Computed values

formula	symmetry	system	theory	remark	result	measured
V2RuIr	Immm	-	r2SCAN meta-GGA	-	unscreened plasma frequency 3.34 eV; root mean square (RMS) electron velocity on the Fermi surface 3.46 ×10⁵ m/s; ρ·λ 18.2 ×10⁻¹⁶ Ω m²; lowest Drude plasma frequency 2.77 eV; highest plasma frequency ωp in any direction 4.05 eV; ρ × λ (best axis) 13.3 ×10⁻¹⁶ Ω m²	-
Li₃DySb₂	P3̄m1	Te at the Sb position	HSE06 hybrid DFT	4f levels left out	E(+1/0) - E_VBM 0.12 eV; E_CBM - E(+1/0) 0.00 eV	-
EuCdB5O10	P21/c	-	r2SCAN meta-GGA	-	hull distance 0.0 meV/atom; E_coh 6.28 eV/atom; calculated density 4.88 g/cc	-
NiAgCu₆	P2/m	-	DFT-LDA	-	near-Fermi-level density of states (DOS, window half-width ≈ 0.2 eV) 0.364 states/eV per atom	-
La2CrO6	C2/c	-	r2SCAN meta-GGA	-	me* 11.00 m0	-
IrB	P6̄m2	-	DFT (PBEsol)	-	calculated density 15.85 g/cc; energy relative to competing phases 21 meV/atom; N(EF) 0.43 per eV per atom	-
layered alpha-LiAlO₂	-	calculated at 300 K	r2SCAN meta-GGA	-	κ_lat 24 W/mK; lattice thermal conductivity κl in the absence of isotopic disorder 25 W/mK; phonon thermal conductivity κph in grains of size 100 nm 18 W/mK; lattice thermal diffusivity 6.8 mm²/s; isochoric volumetric heat capacity 3.50 MJ/(m³ K); anharmonic phonon line width in % of frequency (heat-capacity-weighted average) 1.4	LiAlO2 (P41212): thermal conductivity = 13.5 W/(m K) (300 K, experimental value quoted from Ortiz et al.)
ScFe2Si2	I4/mmm	-	r2SCAN meta-GGA	-	average volume per atom 14.4 Å3/atom	ScFe2Si2 (Pbcm): volume = 13.44 Å³/atom (diffraction)
Ca₃MgIn₂	Cmmm	-	r2SCAN meta-GGA	-	elastic stiffness constant C11 75.1 GPa; elastic stiffness constant C12 0.2 GPa; elastic stiffness constant C13 26.8 GPa; elastic stiffness constant C22 74.4 GPa; elastic stiffness constant C23 28.3 GPa; elastic stiffness constant C33 47.6 GPa	-
Mg₃Se₂S	P6₃/mmc	-	r²SCAN+rVV10	-	formation energy per atom -1.52 eV/atom	-
YMn₂P₂	I4/mmm	-	r2SCAN meta-GGA	-	N(EF) 0.54 per eV per atom	-
SrPd₂InSi	P4/nmm	Ca at the Sr position, dopant: Ca, 25%	HSE06 hybrid DFT	-	near-Fermi-level density of states (DOS, window half-width ≈ 0.4 eV) 0.425 states/eV per atom	-
Ga₂AlNP₂	I4̄m2	uniaxial strain ε = -3% along [001]	r2SCAN meta-GGA	-	lowest zone-centre optic mode frequency (negative when imaginary) 117.3 1/cm; direction-averaged lattice contribution to the thermal conductivity at room temperature 27.10 W/mK; in-plane (⊥ c) lattice thermal conductivity at room temperature 30.05 W/mK; isotropic average of the lattice thermal conductivity tensor at room temperature in the absence of isotopic disorder 27.77 W/mK	-
Pd₅SnAs	P4/mmm	119Sn Mössbauer spectrum	r2SCAN meta-GGA	-	isomer shift (IS) at the Sn site relative to CaSnO₃ or SnO₂ 1.56 mm/s; Sn Mössbauer ΔEQ -0.04 mm/s; principal component of the electric field gradient at the tin site 0.46 ×10²¹ V/m²; asymmetry parameter of the electric field gradient at Sn 0.00	-
Rb₂TeAt₆(101) surface	I4/m	20.2 Å thin film	HSE06 hybrid DFT	-	surface ionisation energy 5.88 eV	-
Fm3̄m Ag (110)/P4₂/nmc HfO₂ (100) interface, fit 2	-	-	r²SCAN+rVV10 with HSE06 band edges	this method failed a lab check: a barrier's change between two metals on one substrate	electron injection barrier 2.58 eV; hole injection barrier 3.73 eV	-